DFT results

CdTe(001)/Er₃Si₅ interface by r2SCAN with HSE06 band edges (remark: this method failed a lab check: a barrier's change between two contacts on one III–V crystal; this method failed a lab check: a barrier's change between two nitrides or other such compounds on Si or Ge; 4f levels left out) => n-type SBH 0.00867 eV, p-type SBH 1.23 eV
CrB-type yttrium monosilicide, +3% biaxial strain in the (100) plane by DFT-PBEsol (remark: without LO-TO splitting) => top zone-centre optical mode 310 cm-1
CaMnIn₄S₈ (R3m) by DFT-r2SCAN => mean Ca Bader volume 14.9 Å^3, mean Mn Bader volume 11.8 Å^3, mean In Bader volume 16.8 Å^3, mean S Bader volume 29.6 Å^3
Ag₂CdSnS₄ (Pm) by DFT-PBEsol (remark: without LO-TO splitting) => top zone-centre optical mode 339 cm-1
SnVO₄ (100) (Cmmm), O termination above SnVO₂, from the bulk band edges by r2SCAN+U => CBM depth below vacuum 6.48 eV
NpCr₂Ge₂ (Immm) by DFT-r2SCAN => hull distance 0.0 meV per atom, cohesive energy Ec 4.17 eV per atom, volumetric mass density 8.79 g/cm^3, E_form (SOC) -0.329 eV per atom
K₄Er₃InO₈ (R3̄m) by DFT-r2SCAN => formation energy per atom -2.75 eV per atom
CsLa₂CuSe₄ (Cmcm) by r2SCAN+rVV10 => stiffness matrix element C11 83.0 GPa, stiffness matrix element C12 33.3 GPa, stiffness matrix element C13 22.6 GPa, stiffness matrix element C22 66.4 GPa, stiffness matrix element C23 36.0 GPa, stiffness matrix element C33 76.7 GPa
Ge4SeTe3 (Cm) by DFT-r2SCAN => calculated max. energy gap near EF 0.514 eV, calculated E_LUMO − E_HOMO 0.514 eV
Zr₂Zn (Cmcm) by DFT-r2SCAN => stiffness matrix element C44 21.6 GPa, stiffness matrix element C55 48.2 GPa, stiffness matrix element C66 59.2 GPa
Cs2AcF5 (Cmcm) by PBE0 => formation energy per atom -3.54 eV per atom
cristobalite-like germanium(IV) selenide (112) (I4̄2d), 1.5 Se (out of 2 Se) termination above Ge and, on the other side, 0.5 Se (out of 2 Se) termination above Ge by r2SCAN+rVV10 => surface energy averaged over both terminations 0.56 J m⁻², energy of occupied surface states above the valence band maximum 0.23 eV, depth of empty surface states below the conduction band minimum 0.21 eV, half the trace of the mean surface stress tensor (tensile positive) 0.0 N/m
Sc₄TiRh₅ (P4/mmm) by DFT-r2SCAN => Sc 3d PDOS per atom integrated over occupied states 1.8, centroid of the occupied Sc 3d PDOS (EF = 0) -2.84 eV, Ti 3d PDOS per atom integrated over occupied states 2.7, centroid of the occupied Ti 3d PDOS (EF = 0) -2.92 eV, Rh 4d PDOS per atom integrated over occupied states 8.4, centroid of the occupied Rh 4d PDOS (EF = 0) -3.16 eV
Ba3Ag2Zn2P4 (P-3m1), electrons by r2SCAN with spin–orbit coupling (remark: The undoped crystal's own electrons and holes change the coefficient by 10 μV/K or more up to 10²⁰ per cm³ at 300 K, up to 10²⁰ at 600 K and up to 10²⁰ at 900 K, and the second set's often at heavier doping and lower temperature too. Those values, of which some even have their sign reversed, hang on the overlap, and on giving electrons and holes the same relaxation time. r2SCAN can close a real gap) => Seebeck coefficient α for a doping density of 1e+21/cm³ at 900 K -94 uV/K
Cs₂SbOF₅ (I4mm) by SevenNet-l3i5 (machine-learned potential) => elastic modulus C44 5.44 GPa, polycrystalline Poisson's ratio ν (Hill average) 0.324, polycrystalline longitudinal elastic wave velocity vl 2.198 km s⁻¹, transverse wave speed cT in a polycrystalline solid 1.121 km s⁻¹, θD^el 131.1 K
LiIrPt₃Zn₃ (011̄2) (R3̄m) by DFT-r2SCAN => γ_surf 1.89 J m⁻²
TiFe₁₄Ge (Cmmm) by DFT-r2SCAN => density of states at the Fermi energy 0.49 per eV per atom
Mg₂BN₂Br (C2/c) by DFT-HSE06 => calculated minimum direct energy gap 5.10 eV, volumetric mass density 3.00 g/cm^3, energy above the lowest-energy combination of other phases 31 meV per atom [experiment: Mg2BN2Br (monoclinic): density = 3.004 g/cm³ (powder, X-ray density)]
Y₅CoTe₄ (I4/m) by r2SCAN+rVV10 => energy separation to the next valence band of the same spin 0.15 eV
RaMnF₅ (P2₁2₁2₁) by r2SCAN+U => electric field gradient Vzz at Ra -5.95 ×10²¹ V/m², quadrupole asymmetry parameter for radium 0.78, electric field gradient Vzz at Mn -5.47 ×10²¹ V/m², quadrupole asymmetry parameter for manganese 0.28, modulus of the manganese nuclear quadrupole coupling e²Qq/h 43.6 MHz, highest NQR transition frequency for Mn 12.9 MHz
Ag₄BiP₁₀ (R3m) by DFT-r2SCAN => density of states at the Fermi energy 0.17 per eV per atom
Li₂CuFeO₄ (I4̄m2), double counting: fixed, bands: pbesol, kelvin: 600 by PBEsol+DMFT at 600 K with a fixed double counting => smaller of the magnetic-ion shares of the valence and conduction band edge states in DMFT, taken as 0 when no gap exists or a wide band sets it 0.00 %
Cu₂MgMn₃O₈ (P4₃32) by PBEsol+U => high-frequency dielectric constant ε∞ 8.47, lattice contribution to the static dielectric constant 5.14, optical index n 2.91, linear birefringence 0.000, optical reflectivity at photon energies below Eg 0.239, electronic polarizability 24.5 Å³ per formula unit
NaBe₂(BO₃)F₂ (sodium beryllium borate fluoride) (C2) by DFT-r2SCAN => volume per atom 10.5 Å3/atom [experiment: volume = 10.66 Å³/atom (diffraction)]